First-principles data

1. Zn2InOF5 (P21): hybrid DFT (HSE06) calculated least direct gap 3.42 eV
2. MgRe$_{2}$N$_{4}$ (Cmm2, no. 35): hybrid DFT (HSE06) calculated least direct gap 1.52 eV, calculated band gap with spin-orbit coupling 0.96 eV
3. K2PdC2 (P-3m1): hybrid DFT (HSE06) calculated least direct gap 2.29 eV [measured: smallest direct gap = 2.55 eV (powder, diffuse reflectance)]
4. Cs$_{2}$CdZn$_{2}$S$_{4}$ (C2/m, no. 12): r²SCAN+rVV10 calculated least direct gap 2.68 eV